formula & space group & case & method & remark & heat of formation [eV per atom] & observed \\
\hline
Na2In2GeSe6 & Cc & - & rVV10 & - & -0.65 & - \\
Lu$_2$AsTe & No. 166 & - & r2SCAN & - & -1.56 & - \\
Fe$_2$Mg$_4$LiH$_{13}$ & No. 194 & - & r2SCAN & - & -0.33 & - \\
RuSr$_2$IO$_6$ & No. 2 & - & r2SCAN & - & -1.83 & - \\
Y(C2N3)(CN2) & Pnma & - & r2SCAN+rVV10 & - & -0.43 & - \\
Rb2IrCl2Br4 & I4/mmm & - & BLYP & doubtful: it includes the strain energy of another functional's geometry & -1.23 & - \\
Al$_{12}$FeHf$_3$ & No. 123 & - & r2SCAN & - & -0.32 & - \\
GaAl$_2$Cd$_3$Ir$_6$ & No. 65 & - & r2SCAN+SOC & - & -0.33 & - \\
NbSr$_2$AlO$_6$ & No. 123 & P4/mmm order with 67% unlike pairs & r2SCAN & - & -3.30 & - \\
Ag$_2$Cs$_3$Br & No. 123 & - & r2SCAN & - & -0.63 & - \\
Y2Rh3Al9 & C2/c & - & r2SCAN & - & -0.89 & - \\
CoGeS4 & P-1 & - & r2SCAN+rVV10 & - & -0.40 & - \\
AlZn$_3$Ba$_2$ & No. 8 & - & r2SCAN & - & -0.22 & - \\
Ir$_2$ThGe$_2$ & No. 129 & - & r2SCAN & - & -0.89 & - \\
NiTi & No. 62 & - & r2SCAN & - & -0.40 & NiTi (Pm-3m): formation enthalpy -62.19 kJ/mol, or -0.3223 eV/atom (solution calorimetry in liquid Al) \\
Cu$_2$BaAsP & No. 107 & - & r2SCAN & - & -0.63 & - \\